First-principles data

| crystal | space group | system | method | remark | result | experimental value |
|---|---|---|---|---|---|---|
| rhombohedral Mo2VNb2 | R-3m, #166 | - | r²SCAN | - | formation energy -0.07 eV per atom | - |
| cubic AuMg2As | Fm-3m, #225 | - | r²SCAN | - | lowest optical phonon at the zone centre (negative if imaginary) 46.91 cm⁻¹ | - |
| cubic perovskite strontium cobaltite | Pm-3m, #221 | double counting: following, bands: r2scan, kelvin: 600 | r2SCAN+DMFT at 600 K | - | magnetic ions' share of the states at the poorer edge of the gap by DMFT, taken as 0 if there is no gap or a wide band sets it 0.00 % | - |
| Co2MnSn (111) [Fm-3m]/C (0001) [P6_3/mmc] stack | - | - | r2SCAN+rVV10 | - | work of separation 1.22 J/m²; shortest distance across 2.19 Å; contact potential -0.26 eV | - |
| HfPt6Cu | P4/mmm | - | r²SCAN | - | field gradient's asymmetry (Hf) 0.00; field gradient Vzz (Cu) 1.31 ×10²¹ V/m²; field gradient's asymmetry (Cu) 0.00 | - |
| Y2CuAg3 | P4mm | - | r²SCAN | - | mean Bader charge (Y) 1.64 e; mean Bader charge (Cu) -0.76 e; mean Bader charge (Ag) -0.84 e | - |
| rhombohedral ScAg7F12 | R-3, #148 | - | r²SCAN | - | field gradient Vzz (Sc) 1.78 ×10²¹ V/m²; field gradient's asymmetry (Sc) 0.00; quadrupole coupling size (Sc) 9.46 MHz; highest NQR line (Sc) 2.03 MHz | - |
| BaY2F8 | C2/m | - | HSE | - | calculated band gap 9.50 eV | - |
| orthorhombic Ta2SrN4 | Cmcm, #63 | - | r²SCAN | - | mean Bader charge (Sr) 1.49 e; mean Bader charge (Ta) 2.59 e; mean Bader charge (N) -1.67 e | - |
| tetragonal Nb2Zr2CN | P4mm, #99 | neutral vacant Zr site (VZr) (next to 1 N), supercell size: 24 atoms | HSE | - | density of states within about 0.4 eV of the Fermi level 0.563 states/eV per atom | - |
| t-hafnium oxide | - | - | r²SCAN | - | lowest optical phonon at the zone centre (negative if imaginary) 59.64 cm⁻¹; mean electronic relative permittivity 4.729; long-wavelength refractive index (mean over directions) 2.175; birefringence (extraordinary less ordinary index) -0.110 | HfO2 (phase not stated): electronic permittivity 4 (from refractive index squared), refractive index 2.08 (at 600 nm, 298 K) |
| K4W2OCl10 | I4/mmm | - | HSE | - | electronic permittivity 3.46; refractive index 1.86; birefringence 0.451; reflectance below the gap 0.091; electronic polarisability 47.0 Å³ per formula unit | - |
| Ba2MgC6O6N6 | R-3 | Mg on Ba's site, in equilibrium with the phases into which the crystal would decompose | r2SCAN with HSE06 band edges | - | formation energy with Fermi level at valence band top (charge +1) 1.34 eV; formation energy with Fermi level at valence band top (charge 0) 2.46 eV; formation energy with Fermi level at valence band top (charge -1) 8.39 eV | - |
| tetragonal In4Se | I4/m, #87 | - | r2SCAN+rVV10, with independent particles | - | film's extinction coefficient k at 193 nm 1.94; film's refractive index n at 193 nm 0.48 | - |
| monazite lanthanum phosphate | - | - | HSE06+D3 | - | formation energy -3.26 eV per atom | formation enthalpy -1994 kJ/mol (powder, 298 K, oxide melt solution calorimetry) |
| tetragonal ZrTl2Br5I | I4mm, #107 | keeping the Cs2ZrBr5I lattice | DD-RSH-CAM | - | calculated smallest direct gap 4.382 eV | - |
| Cd4SnGeO8 | C2/m | - | r²SCAN | without LO-TO splitting | highest zone-center phonon 638 cm⁻¹ | - |
| orthorhombic NiYbSi2 | Cmcm, #63 | - | r²SCAN | - | colour CIELAB (L*) 71; colour CIELAB (a*) -2; colour CIELAB (b*) 1; colour CIELAB (C*) 2 | - |
| Rb2MoS4 | Pnma | - | r2SCAN+rVV10 shifted to the HSE06 gap | - | refractive index at 589 nm (along a) 2.58; refractive index at 589 nm (along b) 2.68; refractive index at 589 nm (along c) 2.66 | - |
| tetragonal Hf4ScN4 | I4/m, #87 | (310) surface plane | r²SCAN | - | work function 2.78 eV | - |
| trigonal CrMnLiF6 | P-31c, #163 | - | r2SCAN+U | - | site moments (Mn) 4.27 μB; site moments (Cr) 2.42 μB; site moments (F) 0.04 μB | - |
| pyrochlore lanthanum hafnate | Fd-3m, #227 | - | vdW-DF3-opt2 | without LO-TO splitting | highest zone-center phonon 751 cm⁻¹ | highest zone-centre phonon 755 cm⁻¹ (pyrochlore, powder, highest Raman-active mode, F2g, Raman spectroscopy) |
| Re (0001) on top of Mo2C (111) | - | - | r2SCAN+rVV10 | - | work of separation 4.17 J/m²; work of adhesion (at most twice the metal's surface energy) 4.17 J/m²; contact angle 72 degrees; spacing 1.64 Å | - |
| triclinic GaSe2 | P1, #1 | vacant Ga site (VGa), Wyckoff position 1a (0, 0, 0) | r2SCAN+rVV10 with HSE06 band edges | further charges may be stable | zero phonon line (electron capture at charge -1) 1.05 eV; relaxation energy (electron capture at charge -1) 0.22 eV; mean phonon energy (electron capture at charge -1) 15 meV; lower bound on the Huang Rhys factor (electron capture at charge -1) 14.5; emission peak if radiative (electron capture at charge -1) 0.83 eV | - |